Computed values

BOF (space group Pca21)
functional: r²SCAN
E_form: -2.76 eV per atom
experiment: B3O3F3 (phase not stated): formation enthalpy = -2454 kJ/mol (298.15 K, solution calorimetry)

SrRh2P2 (space group I4/mmm)
functional: LDA
E_form: -0.99 eV per atom

MgCrVO4 (space group Imma)
functional: r2SCAN+U
E_form: -2.65 eV per atom

UBeN2 (space group Cmcm)
functional: r²SCAN
E_form: -1.40 eV per atom

IrRuP (space group F-43m)
functional: r²SCAN
E_form: -0.43 eV per atom

Mg2Ni3Sn2 (space group R3m)
functional: r²SCAN
E_form: -0.28 eV per atom

AlO3H3 (space group P-1)
functional: r2SCAN+D4
E_form: -1.89 eV per atom
experiment: Al2O3(H2O)3 (gibbsite, P21/c): formation enthalpy = -2562.7 kJ/mol (298 K)

PtAs2 (space group Pa-3)
functional: PBE
E_form: -0.52 eV per atom
experiment: formation enthalpy = -175.7 kJ/mol (powder, 298 K, torsion effusion decomposition pressures)

AcBaH3 (space group P3m1)
functional: r²SCAN
E_form: -0.50 eV per atom

Li4SeO5 (space group I4/m)
functional: r²SCAN
E_form: -1.65 eV per atom

NaBiTe2 (space group R-3m)
functional: r2SCAN+rVV10
E_form: -0.65 eV per atom

AlCu2Ni (space group F-43m)
functional: PBE
remark: doubtful: it includes the strain energy of another functional's geometry
E_form: -0.25 eV per atom

V4AlLiO6 (space group C2/m)
functional: PBE+U
E_form: -2.35 eV per atom

barium monoferrite (Fe2BaS4)
functional: PBE
E_form: -0.97 eV per atom

Ag5Ge (space group R32)
functional: r²SCAN
E_form: 0.09 eV per atom

ZrIrSi (space group Pnma)
functional: r²SCAN
E_form: -1.20 eV per atom